Q: What does DFT-r2SCAN give for K4RhO5 (space group I4, No. 79)?
A: The in-plane (ab) electron effective mass is 32 m_e.

Task: estimate the DFT-r2SCAN result for ZrTi2C2 (space group R-3m, No. 166).
Answer: EFG Vzz (Zr) -0.52 ×10²¹ V/m², EFG asymmetry parameter η at the Zr site 0.00, Zr quadrupolar coupling magnitude 2.21 MHz, highest nuclear quadrupole resonance frequency of zirconium 0.662 MHz, EFG Vzz (Ti) 1.75 ×10²¹ V/m² and EFG asymmetry parameter η at the Ti site 0.00

Task: estimate the DFT-r2SCAN result for Sr2BiSbO6 (space group C2/m).
Answer: electron effective mass in a direction tilted 6 degrees from the perpendicular to the ab plane 0.42 m_e, electron effective mass me* along the b direction 0.44 m_e and electron effective mass at 6° from the a axis 0.48 m_e

Q: What does r²SCAN+rVV10 give for brownmillerite Sr2In2O5 (space group Ima2, No. 46) (remark: doubtful: it includes the strain energy of another functional's geometry)?
A: The heat of formation is -2.44 eV/atom.

Task: estimate the r²SCAN+SOC result for p-type carriers in orthorhombic Sr2Si (remark: The undoped crystal's own electrons and holes change the coefficient by 10 μV/K or more up to 10¹⁸ per cm³ at 600 K and up to 10¹⁹ at 900 K, and the second set's often at heavier doping and lower temperature too. Those values, of which some even have their sign reversed, hang on the gap, and on giving electrons and holes the same relaxation time. r2SCAN usually makes a gap too narrow).
Answer: thermoelectric power (TEP) at 600 K with doping of 1e+18 per cubic centimetre 578 uV/K, thermoelectric power (TEP) at 600 K with doping of 1e+19 per cubic centimetre 452 uV/K, thermoelectric power (TEP) at 600 K with doping of 1e+20 per cubic centimetre 261 uV/K and thermoelectric power (TEP) at 600 K with doping of 1e+21 per cubic centimetre 103 uV/K

Task: estimate the DFT-r2SCAN result for PdIrSbO6 (space group P-31c).
Answer: mean Pd Bader volume 13.9 Å3, mean Ir Bader volume 11.5 Å3, mean Sb Bader volume 9.3 Å3 and mean O Bader volume 11.6 Å3

Q: What does r²SCAN+rVV10 give for K2ScPuTe4 (space group P2/m, No. 10)?
A: The volume is 34.4 Å³/atom.

Task: estimate the r²SCAN with HSE06 band edges result for Si_Cu in Cu2CdSiS4 (space group Pmn21, No. 31) (optimal growth conditions for forming the defect).
Answer: formation energy in the -3 charge state with the Fermi level at the valence band maximum 9.87 eV

Task: estimate the DFT-r2SCAN result for CoNiCuGe2 (space group Pmma).
Answer: g(EF) 0.41 per eV per atom

Q: What does r²SCAN+rVV10 give for trigonal gallium phosphate (10-10)/rhombohedral gallium oxide (01-12), fit 2?
A: The work of separation per unit area is 1.10 J/m² and the smallest cross-interface atomic separation is 1.83 angstrom.

Task: estimate the DFT-r2SCAN result for SrPdP2 (space group Cmcm, No. 63).
Answer: optical reflectivity R at 450 nm 32 %, optical reflectivity R at 550 nm 49 %, optical reflectivity R at 633 nm 56 % and optical reflectivity R at 650 nm 57 %

Task: estimate the DFT-r2SCAN result for SmRh4B4 (space group P42/nmc, No. 137).
Answer: wavelength of the dip in R(λ) 520 nm and dip reflectance 49 %

Q: What does r²SCAN shifted to the HSE06 gap+SOC give for AgBi2CuO2Se2 (space group P-4m2, No. 115)?
A: The long-wavelength limit of the optical refractive index n∞ is 3.47, the high-frequency dielectric constant ε∞ is 12.1, the refractive index at 589 nm is 4.00, the double refraction at long wavelengths is 0.166, the birefringence at 589 nm is 0.328 and the direct absorption onset at α = 1 μm⁻¹ is 1.11 eV.

Q: What does DFT-r2SCAN give for Rb2BiWO4(PO4) (space group Ibca)?
A: The B0 is 51 GPa.

Task: estimate the r²SCAN+U+rVV10 result for Li2MnBr6 (space group R-3, No. 148).
Answer: Nv at 300 K 3.2e+19 cm^-3, valence-band separation Ev1 − Ev2 within the VBM spin channel 0.06 eV and energy spacing ΔE between the α- and β-spin valence-band tops 0.14 eV

Q: What does HSEsol give for ZrSeS (space group P3m1, No. 156)?
A: The heat of formation is -1.66 eV/atom.

Q: What does DFT-r2SCAN give for TaRhPdPt (space group I-4m2, No. 119) (remark: metallic, and in good metals electrons carry most of the heat)?
A: The electronic heat conductivity λe at 300 K by the Wiedemann–Franz–Lorenz law is 47 W/mK, the Pugh's ductility index (B/G) is 2.40, the longitudinal wave speed cL is 5.06 km/s, the transverse acoustic velocity is 2.62 km/s, the mean sound velocity vm is 2.93 km/s, the Debye temperature is 353 K and the κph,min is 0.94 W/mK.

Q: What does DFT-r2SCAN give for LaSn2BiO6 (space group R-3, No. 148) (ε_[11-20] = +1%, uniaxial) (remark: doubtful)?
A: The harmonic average of the effective mass of holes over crystal directions is 1.543 m_e.

Q: What does DFT-r2SCAN give for Er2RuIr (space group P4/mmm, No. 123)?
A: The volume is 18.9 Å³/atom.

Q: What does DFT-r2SCAN give for the (001) surface of YScPt2Ga4 (space group Amm2) (ending in Sc over 2 Ga)?
A: The WF is 3.87 eV.

Q: What does DFT-r2SCAN give for Na3SmTm2O6 (space group C2/m) (remark: 4f levels left out)?
A: The distance to the convex hull is 19 meV atom⁻¹ and the D_calc is 6.60 g/cm³.

Q: What does DFT-r2SCAN give for Ba2Bi2O2Te3 (space group C2/m, No. 12)?
A: The r2SCAN band gap before spin-orbit correction is 1.52 eV.

Q: What does DFT-r2SCAN give for EuCuSb (space group P63/mmc, No. 194)?
A: The mean Eu Bader volume is 21.1 Å3, the mean Cu Bader volume is 18.9 Å3 and the mean Sb Bader volume is 34.0 Å3.

Task: estimate the r²SCAN+rVV10 result for Mg2AuAlSe4 (space group I-42m).
Answer: electron occupation of the 5d subshell per gold atom 9.8, centre of gravity of the occupied Au 5d states with respect to the top of the valence band -2.45 eV, electron occupation of the 3p subshell per aluminum atom 1.7, electron occupation of the 4p subshell per selenium atom 5.0 and centre of gravity of the occupied Se 4p states with respect to the top of the valence band -2.70 eV

Task: estimate the r²SCAN+rVV10 with HSE06 band edges result for Cu3Au(111) on top of α-cristobalite-structured silica(001).
Answer: electron Schottky barrier 3.56 eV

Q: What does DFT-PBEsol give for Fr2WOCl5 (space group I4mm, No. 107) (under 4 GPa)?
A: The DOS within ~0.2 eV of EF is 0.365 states/eV per atom.

Task: estimate the DFT-r2SCAN result for Au2SnBi (space group Cm, No. 8).
Answer: shortest Au–X distance (X any atom) 2.737 angstrom

Q: What does DFT-r2SCAN give for Sr2Pd4SnSb3 (space group P-4m2, No. 115)?
A: The perceptual lightness L* is 78, the a* is -1, the CIELAB yellow-blue coordinate b* is 37 and the C* (CIELAB color) is 37.

When CrBr3 (R-3) is measured, the ordered moment is 2.74 μB (rhombohedral layered, for Cr, 6 K, neutron powder diffraction).
Q: What does revPBE+D3 give for CrBr3 (space group R-3, No. 148) (remark: D3 may have made this false)?
A: The Cr spin magnetic moment ms is 2.79 μ_B.

Task: estimate the r²SCAN+rVV10 result for La3MgGaSe7 (space group P63, No. 173).
Answer: B0 52 GPa

Task: estimate the r²SCAN+rVV10 result for Sr3P2F (space group C2/c, No. 15).
Answer: distance to the convex hull 86 meV atom⁻¹, cohesive energy per atom 4.26 eV/atom and D_calc 3.64 g/cm³

Task: estimate the HSE06+SOC result for AgNbS3 (space group Cmcm).
Answer: Seebeck coefficient along a at zero doping and T = 300 K -85 uV/K, Seebeck coefficient along a at zero doping and T = 600 K -36 uV/K, Seebeck coefficient along a at zero doping and T = 900 K -27 uV/K, intrinsic b-axis thermopower at 300 K -122 uV/K, intrinsic b-axis thermopower at 600 K -58 uV/K and intrinsic b-axis thermopower at 900 K -29 uV/K